First-principles data

Compound  Space group  System  observed  Theory  Result
rhombohedral GePb3C3Sn  R3m  -  -  DFT-r2SCAN  formation energy 1.06 eV atom⁻¹
MgRh2P  Pnma  -  -  DFT-r2SCAN  principal EFG component Vzz at the P site -2.20 ×10²¹ V/m²; asymmetry parameter of the electric field gradient at P 0.87
brannerite cadmium metavanadate  -  H_{i}  -  r2SCAN with HSE06 band edges  E(+/0) - E_VBM 2.44 eV; E_CBM - E(+/0) 1.25 eV
tetragonal HfGeS  P4/nmm  -  volume = 17.25 Å³/atom (diffraction)  DFT-r2SCAN  cell volume per atom 17.4 Å3/atom